crystal  symmetry  case  functional  remark  result  lab value
trigonal Hf2 S4 Se2 Ti1  P3m1  -  r²SCAN+D3(BJ)  -  volume 22 Å³ per atom  -
Ga2GeSe  I-42d  N on Ge's site, in the growth that favours it most  r²SCAN with HSE06 band edges  -  formation energy with Fermi level in mid gap 1.88 eV  -
amorphous C92H8 at 2.359 g/cm³  -  -  r²SCAN+rVV10  a learned potential made the glass; this method failed its lab check; its conductivities tend to be low  Allen-Feldman thermal conductivity (600 K) 2.70 W/(m K)  -
rhombohedral As2 Ca1 In2  R-3m  -  HSE06 hybrid DFT  -  computed band gap 0.5 eV  -
YAuAl  P-62m  -  r2SCAN meta-GGA  -  nearest neighbours (Au–Al) 2.68 Å; nearest neighbours (Y–Au) 3.00 Å  -
tetragonal Be2 Co1 Ni1  P4/mmm  -  r²SCAN+rVV10  -  density 6.62 g/cm³; energy above competing phases 7 meV/atom; states at Fermi level 0.42 per eV per atom  -
triclinic Al1 In1 Se1 Te3 Zn1  P1  -  r²SCAN+rVV10  -  distance to the next valence band 0.03 eV  -
glassy Ta₀.₃₁Ge₀.₃Si₀.₂₄Nb₀.₁₅O₂.₂₃  -  -  r²SCAN+rVV10  a learned potential made the glass; the cells have voids  Cahill-Pohl minimum thermal conductivity at 300 K 0.74 W/(m K); Cahill-Pohl minimum thermal conductivity at high temperature 0.79 W/(m K); longitudinal speed of sound 4.00 km/s; transverse speed of sound 2.34 km/s  -
triclinic Cl2 Nb1 Se2  P-1  2D sheet, number of layers: 1  rev-vdW-DF2  -  surface electron affinity 4.2 eV  -
Y2Ag2Te3Se  Cm  holes  r²SCAN with spin–orbit coupling  The undoped crystal's own electrons and holes change the coefficient by 10 μV/K or more up to 10¹⁸ per cm³ at 900 K, and the second set's often at heavier doping and lower temperature too. Those values hang on the gap, and on giving electrons and holes the same relaxation time. r2SCAN usually makes a gap too narrow. HSE06 gives these bands a gap of 1.23 eV  highest power factor over relaxation time (300 K) 5.0 ×10¹⁰ W/(m K² s); highest power factor over relaxation time (600 K) 18 ×10¹⁰ W/(m K² s); highest power factor over relaxation time (900 K) 34 ×10¹⁰ W/(m K² s)  -
Ti2TaZn2  I4/mmm  -  r2SCAN meta-GGA  -  states at the Fermi level per eV per atom of its element (Ti 3d) 0.96; states at the Fermi level per eV per atom of its element (Ta 5d) 0.87; states at the Fermi level per eV per atom of its element (Zn 3d) 0.008  -
tetragonal Ag2 Ba1 Sn2  I4/mmm  -  r²SCAN+rVV10  -  net magnetic moment 0.0 μB per atom  -
tetragonal La1 Pt2 Si3  I4/mmm  -  r2SCAN meta-GGA  -  interband ε2 (0.5 eV) 37; interband ε2 (0.75 eV) 28; interband ε2 (1 eV) 24; interband ε2 (1.25 eV) 15; interband ε2 (1.5 eV) 12; interband ε2 (2 eV) 13  -
monoclinic K2 P4 Sn1 Zn3  Cm  -  r²SCAN+rVV10  -  formation energy -0.4 eV per atom  -
monoclinic Pd7 Ta1  C2/m  Au replacing Pd (next to 8 Pd and 4 Ta), 1 out of 28  r2SCAN meta-GGA  doubtful  substitution energy 0.6 eV  -
tetragonal Al1 Fe2 Pt3  P4/mmm  (101) slab  r2SCAN meta-GGA  -  work function 4.6 eV  -
BaRhZn  P4/nmm  -  r2SCAN meta-GGA  -  mean Bader basin volume (Ba) 39.0 Å³; mean Bader basin volume (Rh) 22.4 Å³; mean Bader basin volume (Zn) 26.4 Å³  -
trigonal Al3 Pt2  P-3m1  -  r2SCAN meta-GGA  -  highest mode slope 4.0 cm-1/GPa; highest mode Gruneisen parameter 1.91; least Gruneisen parameter of modes from 50 cm-1 1.56; bulk modulus 169 GPa  -
tetragonal Ge1 Te2  I-42d  -  HSE06 with spin–orbit coupling  -  undoped Seebeck coefficient (a, 300 K) -163 μV/K; undoped Seebeck coefficient (a, 600 K) -81 μV/K; undoped Seebeck coefficient (a, 900 K) -52 μV/K; undoped Seebeck coefficient (c, 300 K) 234 μV/K; undoped Seebeck coefficient (c, 900 K) -35 μV/K  -
LaIr5Al2  I4/mmm  -  DFT (PBEsol)  -  formation energy -0.5 eV per atom  -
tetragonal Ge1 S2  I-42d  -  r2SCAN meta-GGA  -  quadrupole coupling size (S) 30.3 MHz; highest NQR line (S) 16.2 MHz  -
monoclinic Ge1 N4 Si1 Zn2  P2₁  -  r2SCAN meta-GGA  -  largest shear thickness coupling k2 2.0 %; largest clamped film e31f 0.62 C/m²; largest harvesting figure 4.2 GPa  -
orthorhombic Ga1 In2 Ni2  Immm  -  r2SCAN meta-GGA  -  plasma frequency 6.28 eV; rms Fermi velocity 7.78 ×10⁵ m/s; resistivity times mean free path 10.8 ×10⁻¹⁶ Ω m²; lowest plasma frequency 5.31 eV; highest plasma frequency 7.50 eV; resistivity times mean free path along best axis 8.13 ×10⁻¹⁶ Ω m²  -
BaMn2V2O8  I41/acd  -  r²SCAN+U  -  quadrupole coupling size (Mn) 11.8 MHz; highest NQR line (Mn) 3.24 MHz; field gradient Vzz (V) -1.20 ×10²¹ V/m²; field gradient's asymmetry (V) 0.95; quadrupole coupling size (V) 1.51 MHz; highest NQR line (V) 0.293 MHz  -
Cs2NpBr2Cl4  I4/mmm  -  HSE06 hybrid DFT  -  computed least direct gap 3.44 eV  -
monoclinic Bi2 Rb3 Se6 Tl1  C2/m  -  r²SCAN+rVV10  -  field gradient Vzz (Tl) 3.11 ×10²¹ V/m²; field gradient's asymmetry (Tl) 0.30; field gradient Vzz (Bi) 1.14 ×10²¹ V/m²; field gradient's asymmetry (Bi) 0.10; quadrupole coupling size (Bi) 11.7 MHz; highest NQR line (Bi) 1.94 MHz  -
triclinic C₁₈H₄F₁₀N₂O  P1  -  r²SCAN+rVV10  -  mean Bader basin volume (C) 8.5 Å³; mean Bader basin volume (H) 6.3 Å³; mean Bader basin volume (O) 14.4 Å³; mean Bader basin volume (N) 15.6 Å³; mean Bader basin volume (F) 15.3 Å³  -
orthorhombic Ge1 Te1  Pmmn  -  r²SCAN+rVV10  -  bulk over shear modulus 1.08; longitudinal sound speed 3.59 km/s; transverse sound speed 2.32 km/s; mean sound speed 2.54 km/s; Debye temperature 253 K; minimum lattice thermal conductivity 0.51 W/(m K)  Ge1 Te1 (R3m): transverse speed of sound 1.8 km/s (polycrystal, resonant ultrasound spectroscopy), mean speed of sound 2.19 km/s (polycrystal, 295 K, ultrasonic pulse-echo), Debye temperature 166 K (calorimetric, from liquid-helium-range heat capacity); Ge1 Te1 (rhombohedral, R3m): longitudinal speed of sound 3.384 km/s (ceramic, 300 K, ultrasonic flaw detector)
CdI2-type CaI₂  -  2D sheet, number of layers: 1  DFT-LDA  -  hole mass (harmonic mean over directions) 0.560 m_e  -
rhombohedral Ba2 O6 U1 V1  R-3m  -  r²SCAN+U  -  sizes of spin moments (with spin-orbit coupling, U) 0.87 μB; sizes of spin moments (with spin-orbit coupling, V) 1.51 μB; net spin moment (with spin-orbit coupling) 2.94 μB per formula unit  -
monoclinic Br3 Nb1 Te1  P2/c  -  r²SCAN+rVV10  -  elastic constant (C44) 9.2 GPa; elastic constant (C55) 9.3 GPa; elastic constant (C66) 1.2 GPa; elastic constant (C15) -1.0 GPa; elastic constant (C25) -0.3 GPa; elastic constant (C35) -5.0 GPa  -
monoclinic Ge4 Hf1 Mo1  C2/m  -  PET-OMat-S (machine-learned potential)  -  formation energy -0.2 eV per atom  -